Computed values

When rhombohedral VSiF6 [No. 148] is calculated with r²SCAN+U (remark: the magnetic order is undecided), the energy of the lowest non-ferromagnetic order relative to the ferromagnetic state is 0.0 meV per magnetic atom.
We ran GGA-PBE on trigonal HfTi2CN2 [No. 156] and found that its heat of formation is -1.46 eV/atom.
When cubic Li3Au [No. 225] (+3% uniaxial deformation along [001]) is calculated with r²SCAN, the ρ_calc is 5.896 g/cm^3, the mean distance to the closest neighbouring atom is 2.712 angstrom, the shortest Li–neighbor distance in the first coordination shell is 2.712 angstrom and the maximum first-shell bond length around lithium is 2.712 angstrom.
When CaAgF3 [R-3] is calculated with r²SCAN+rVV10, the total magnetic moment per atom is 0.00 Bohr magnetons per atom.
When tetragonal Ba2HfO4 [No. 139] is calculated with r²SCAN, the computed minimum direct band gap is 4.04 eV.
We ran r²SCAN+rVV10 on triclinic SrB6O10 [No. 1] and found that its heat of formation is -2.71 eV/atom.
We ran r²SCAN on monoclinic Na4CuTeO6 [No. 12] and found that its maximum local magnetic moment is 0.63 μ_B, its net magnetization is 0.00 T and its energy of the lowest non-ferromagnetic order relative to the ferromagnetic state is -20 meV per magnetic atom.
When cubic Rh2ZrGa [No. 225] is calculated with GGA-PBE, the ρ_calc is 9.58 g/cm^3, the formation energy with respect to competing phases is -62 meV/atom, the atomisation energy per atom is 5.90 eV/atom and the N(EF) is 0.99 per eV per atom.
We ran PET-OMAD-S (machine-learned potential) on tetragonal VZrTiN3 [No. 107] (remark: without LO-TO splitting) and found that its top zone-centre optical mode is 652 cm⁻¹.
We ran r²SCAN on orthorhombic La2Ir5B4 [No. 69] and found that its heat of formation is -0.81 eV/atom.
When orthorhombic Y2HfN3 [No. 71] is calculated with GGA-PBEsol, the ξ_clean is 2987 nm, the product λ⟨ω²⟩ of EPC constant and mean square phonon frequency is 704 meV², the London magnetic penetration depth of the defect-free crystal is 43 nm and the ω_log is 34.5 meV.
When rhombohedral Bi2InTe3Cl3 [No. 146] is calculated with r²SCAN+rVV10, the ρ_calc is 5.83 g/cm^3, the formation energy with respect to competing phases is 24 meV/atom and the atomisation energy per atom is 2.91 eV/atom.
When D019 YMg3 is calculated with GGA-PBE, the average volume per atom is 25.1 A^3/atom.
We ran r²SCAN on rhombohedral CsLuO2 [No. 146] and found that its εs is 6.8.
We ran vdW-DF2 on rhombohedral perovskite BiAlO3 (+1.2% uniaxial deformation along [0001]) and found that its orientationally averaged effective hole mass (harmonic average) is 1.803 m_e.
When hexagonal MnSe [No. 194] (+0.5% uniaxial deformation along [0001]) is calculated with GGA-PBEsol, the average volume per atom is 17.8 A^3/atom. When unstrained MnSe (P63mc) is measured, the volume is 24.70 Å³/atom (diffraction).